DFT results

At the r2SCAN+rVV10 level, a freestanding sheet of Cr1 O6 Pd2 (C2/m, No. 12) (layer count 3) shows a cleaving energy of 0.43 J/m².

According to r²SCAN, the 119Sn Mössbauer spectrum of Pt5Zn2Sn (Pbam) has a Sn Mössbauer shift δ (w.r.t. CaSnO3 or SnO2) of 1.24 mm/s, a quadrupolar splitting for Sn of 0.94 mm/s, an EFG tensor eigenvalue Vzz for Sn of 9.90 ×10²¹ V/m² and an EFG asymmetry parameter η at the Sn site of 0.98.

At the r²SCAN level, Hf1 Ni8 Y3 (R3m, No. 160) shows a reflectance at 450 nm of 57 %, a reflectance at 550 nm of 63 %, a reflectance at 633 nm of 69 % and a reflectance at 650 nm of 69 %.

At the LC-ωPBE level, Eu2FeH6 (Fm-3m) shows a volume per atom of 10.8 Å³/atom.

According to r²SCAN, Ni3Al2Si (Cmmm) has a ρλ figure of merit along the worst transport axis of 14.7 ×10⁻¹⁶ Ω m².

At the r²SCAN level, Ba4 O6 Pt1 (R-3c, No. 167) shows a maximum phonon frequency of 522 cm-1, a frequency of the highest longitudinal optical (LO) mode at the Γ point of 522 cm-1, an average phonon frequency of 246 cm-1, a Debye temperature from the mean phonon frequency of 471 K, a maximum phonon gap width Δω_max of 17 cm-1 and a zero-point energy of 45.7 meV per atom.

At the r²SCAN level, Ni3 Rh1 (Pm-3m, No. 221) shows an E(lowest non-FM order) − E(FM) of 76 meV per magnetic atom.

At the r2SCAN+rVV10 level, the (10-13) face of Ga2 S1 (P6_3/mmc, No. 194) shows an E_surf of 0.21 J/m².

At the BEEF-vdW level, the (110) face of Heusler NbCo2Ga (6.2 Å thick) shows a WF of 4.56 eV.

At the r²SCAN level, As1 Li1 Lu2 Mg2 S4 (C2/m, No. 12) shows a computed Eg^dir of 1.21 eV.

According to PET-OMAD-S (machine-learned potential), C1 Ta1 Zr1 (P3m1, No. 156) (remark: doubtful: the cell is unstable against strain in DFT) has an arithmetic mean of the Voigt and Reuss shear moduli of 72.42 GPa, an E_Hill of 189.1 GPa, a second-order elastic constant C11 of 319.6 GPa, a second-order elastic constant C12 of 84.96 GPa, a second-order elastic constant C13 of 87.94 GPa and a second-order elastic constant C33 of 298.6 GPa.

According to r2SCAN+rVV10, Ce3 K4 S8 Th1 (R-3m, No. 166) has a magnetisation μ0M of 0.097 T and a spin polarisation P(EF) of 73 %.

According to r2SCAN+U, Cr1 O3 Zn1 (C2/c, No. 15) has a magnetization M of 0.40 Bohr magnetons per atom.

According to r2SCAN+rVV10, In1 Te2 Ti1 (P-3m1, No. 164) has a Re εr at 633 nm wavelength of 9.0 and an imaginary part of the dielectric constant at a wavelength of 633 nm of 12.

At the r²SCAN level, the ZnO(0001)–PdZn interface shows an interfacial energy γ of 1.17 J/m².

At the HSE06 level, the (20-1) face of alpha-MnC2O4·2H2O (terminated by 2 H over O, from the bulk band edges) shows a surface ionisation energy of 5.83 eV.

According to r2SCAN with HSE06 band edges, substitutional Sc on the Ca site in Ca1 F2 (Fm-3m, No. 225) has a ZPL energy for hole capture by the 0 charge state of 7.59 eV, an E_rel (h⁺ capture at q = 0) of 1.59 eV, an average phonon energy for hole capture in charge state 0 of 49 meV, a lower bound on the Huang–Rhys factor S for hole capture in charge state 0 of 32.1, a classical hole capture barrier (q = 0) of 5.67 eV and a vertical emission energy for radiative hole capture by the 0 state of 6.00 eV.

According to r²SCAN, Ba1 In3 Pt1 (P4/nmm, No. 129) has an incompressibility of 59 GPa.

According to r2SCAN+rVV10, the Mössbauer signal from 99Ru nuclei in Ba2 P1 Pt1 Ru1 (P4/nmm, No. 129) has a Ru isomer shift δ (vs. Ru metal) of -0.44 mm/s, an e²qQ for Ru of 0.05 mm/s, an EFG tensor eigenvalue Vzz for Ru of 0.68 ×10²¹ V/m² and an EFG asymmetry parameter η at the Ru site of 0.00.

According to r2SCAN with HSE06 band edges, substitutional Zr on the Y site in tetragonal YOF has an emission FWHM at 300 K for hole capture in charge state 0 of 0.73 eV.

According to r2SCAN+rVV10, K2NaGaBr4 (P2/m) has an energy above the convex hull of 79 meV per atom, a cohesive energy per atom of 3.03 eV/atom and a crystallographic density Dx of 3.24 g/cm^3.

At the r²SCAN level, NaCl-type NdS shows an incompressibility of 93 GPa.

According to r2SCAN+SOC, electron transport in Ca2 Sb2 Zn1 (Cmc2_1, No. 36) (remark: The undoped crystal's own electrons and holes change the coefficient by 10 μV/K or more up to 10¹⁸ per cm³ at 600 K and up to 10¹⁹ at 900 K, and the second set's often at heavier doping and lower temperature too. Those values hang on the gap, and on giving electrons and holes the same relaxation time. r2SCAN usually makes a gap too narrow. HSE06 gives these bands a gap of 0.49 eV) has a Seebeck coefficient at 900 K and a carrier concentration of 1e+18 cm⁻³ of -74 uV/K, a Seebeck coefficient at 900 K and a carrier concentration of 1e+19 cm⁻³ of -232 uV/K and a Seebeck coefficient at 900 K and a carrier concentration of 1e+20 cm⁻³ of -159 uV/K.

At the SevenNet-l3i5 (machine-learned potential) level, NbMoSi4 (C2/m) (at 6 GPa) shows a wavenumber of the lowest-lying optical phonon at the Brillouin zone centre (negative if imaginary) of 166.8 cm-1.

According to r²SCAN, CaAgP (Pnma) has a modulus of rigidity (G) of 43.7 GPa, a Young's modulus E of 109 GPa, a ν of 0.25, a crystallographic density Dx of 4.96 g/cm^3, a bulk modulus (K) of 72.7 GPa and a universal anisotropy factor AU of 0.06.

According to r²SCAN, Na2 Pa1 Pu1 S4 (P2/m, No. 10) has a magnetic moment on the protactinium atom of 1.11 μB and a magnetic moment on the plutonium atom of 4.96 μB.

According to r2SCAN+rVV10 with HSE06 band edges, antisite Te on the Cd sublattice in Cd1 Mg2 Te3 (Cc, No. 9) (growth conditions most conducive to defect formation) has a formation energy with the Fermi level at midgap of 1.73 eV.

At the LAK level, Cr1 Li1 Na1 Se4 Ti1 (P2/m, No. 10) (superlattice with a 1 + 1 repeat) shows a density of states N(E) averaged over approximately EF ± 0.4 eV of 0.318 states/eV per atom, a spin polarisation near the Fermi level of 98.82 % and a maximum local spin moment of 3.230 μB.

According to r²SCAN, LiScF4 (I41/a) (at 300 K) has a cubic anharmonic force as a percentage of the harmonic force at classical thermal displacements of 17, a 4ph percentage of the scattering rate of heat-carrying modes of 7 and a coherence contribution to lattice thermal conductivity in percent of 17.

At the HSE06 with spin-orbit coupling level, Br6 Te1 Tl2 (P4/mnc, No. 128) (based on the r²SCAN-rVV10 crystal structure) shows a computed bandgap of 2.44 eV. Experiment gives it an optical gap of 2.06 eV (optical).

According to r²SCAN, the (01-15) surface of YAgGeTe3 (R3m) (remark: perhaps lowered by a distortion) has an E_surf of 0.32 J/m².

At the r²SCAN level, Ga1 P1 (P4_2/mnm, No. 136) (temperature: 600 K) shows a κL along a of 20 W m-1 K-1, a phonon thermal conductivity along b of 20 W m-1 K-1 and a c-axis lattice thermal conductivity of 28 W m-1 K-1.